DFT results

PBEsol gives HfTiV2O8 (Cmm2) a density of states within about 0.4 eV of the Fermi level of 0.368 states/eV per atom, a spin polarisation near the Fermi level of 89.74 % and a largest spin moment on one atom of 1.011 μB.
PW91 gives TaNbN2 (Pmm2) (remark: doubtful: the average over energy may be far from the value at the Fermi level itself, and can even change the other way) a density of states within about 0.4 eV of the Fermi level of 0.091 states/eV per atom.
Measurements on Na (Im-3m) find a shear modulus of 2.53 GPa (bcc, 298 K), a Young's modulus of 3.9 GPa (polycrystal, 295 K, nanoindentation), a C11 of 7.4 GPa (single crystal, 293 K), a C12 of 6.3 GPa (single crystal, 298 K) and a C44 of 4.3 GPa. LDA gives sodium (Im-3m) (body-centred cubic before optimization) a density of states within about 0.4 eV of the Fermi level of 0.436 states/eV per atom, a shear modulus (Hill average) of 3.09 GPa, a Young's modulus (Hill average) of 8.33 GPa, an elastic constant C11 of 10.15 GPa, an elastic constant C12 of 8.57 GPa and an elastic constant C44 of 6.96 GPa.
PBEsol gives MgTiB4 (Pmmm) a density of states within about 0.4 eV of the Fermi level of 0.266 states/eV per atom, a shear modulus (Hill average) of 191.9 GPa, a Young's modulus (Hill average) of 437.9 GPa, a highest zone-centre vibration of the computed cell of 879.3 cm⁻¹, an energy of mixing from MgB2 and TiB2 in the P6/mmm structure of 67.00 meV/atom and a Poisson's ratio (Hill average) of 0.141.
GFN1-xTB (tight binding) predicts that NbW3S3Se5 (Cm) (-0.5% uniaxial strain along [001]) has a density of states within about 0.4 eV of the Fermi level of 0.303 states/eV per atom, an energy relative to the unstrained cell of 0.204 meV/atom and a uniaxial stress, positive in tension of -0.793 GPa.
PBEsol predicts that NbW3 (Fm-3m) has a density of states within about 0.4 eV of the Fermi level of 0.414 states/eV per atom, a shear modulus (Hill average) of 131.1 GPa, a Young's modulus (Hill average) of 341.9 GPa, a highest zone-centre vibration of the computed cell of 247.0 cm⁻¹, an energy of mixing from Nb and W in the Im-3m structure of -67.55 meV/atom and a Poisson's ratio (Hill average) of 0.304.
PBEsol predicts that Mo substituting for Ta in alpha-Ta2C (P-3m1) (1 in 18) has a density of states within about 0.4 eV of the Fermi level of 0.303 states/eV per atom.
PBEsol gives TiTaMo2Si8 (C222) a density of states within about 0.4 eV of the Fermi level of 0.395 states/eV per atom.